## BBr6Y4 (space group Pbam)
r2SCAN+rVV10 results
energy above the convex hull: 6 meV per atom
cohesive energy per atom: 4.71 eV/atom
electronic DOS g(E_F): 0.29 per eV per atom
Sommerfeld constant without mass enhancement: 7.4 mJ/(mol K²)
density: 4.11 g/cm^3

## In3Te2 (space group R-3m)
r2SCAN+rVV10 results
energy above the convex hull: 15 meV per atom
cohesive energy per atom: 2.93 eV/atom
electronic DOS g(E_F): 0.33 per eV per atom
Sommerfeld constant without mass enhancement: 3.85 mJ/(mol K²)
density: 6.61 g/cm^3
ΔE_f with SOC: -0.331 eV/atom

## LaNRhSi (space group P4/nmm)
r2SCAN meta-GGA results
energy above the convex hull: 0.0 meV per atom
cohesive energy per atom: 6.12 eV/atom
electronic DOS g(E_F): 0.33 per eV per atom
Sommerfeld constant without mass enhancement: 3.12 mJ/(mol K²)
density: 7.17 g/cm^3

## AgBaCu2F8 (space group I-4)
r2SCAN meta-GGA results
energy above the convex hull: 95 meV per atom
cohesive energy per atom: 3.87 eV/atom
electronic DOS g(E_F): 0.23 per eV per atom
Sommerfeld constant without mass enhancement: 6.6 mJ/(mol K²)
density: 5.41 g/cm^3

## C4IrY3 (space group C2/m)
r2SCAN meta-GGA results
energy above the convex hull: 104 meV per atom
cohesive energy per atom: 6.68 eV/atom
electronic DOS g(E_F): 0.24 per eV per atom
Sommerfeld constant without mass enhancement: 4.56 mJ/(mol K²)
density: 6.81 g/cm^3
ΔE_f with SOC: -0.431 eV/atom

## L12 GaPt3
r2SCAN meta-GGA results
energy above the convex hull: 21 meV per atom
cohesive energy per atom: 5.43 eV/atom
electronic DOS g(E_F): 0.68 per eV per atom
Sommerfeld constant without mass enhancement: 6.44 mJ/(mol K²)
density: 18.23 g/cm^3
ΔE_f with SOC: -0.434 eV/atom
measured: formation enthalpy -165 kJ/mol (powder, direct synthesis calorimetry at 1373 K)

## CuMnCrSe4 (space group Imma)
r2SCAN meta-GGA results
energy above the convex hull: 0.0 meV per atom
cohesive energy per atom: 3.65 eV/atom
electronic DOS g(E_F): 0.29 per eV per atom
Sommerfeld constant without mass enhancement: 4.76 mJ/(mol K²)
density: 5.74 g/cm^3

## AuBa3Pd3 (space group C2/m)
r2SCAN meta-GGA results
energy above the convex hull: 56 meV per atom
cohesive energy per atom: 3.74 eV/atom
electronic DOS g(E_F): 0.30 per eV per atom
Sommerfeld constant without mass enhancement: 4.97 mJ/(mol K²)
density: 7.47 g/cm^3
ΔE_f with SOC: -0.614 eV/atom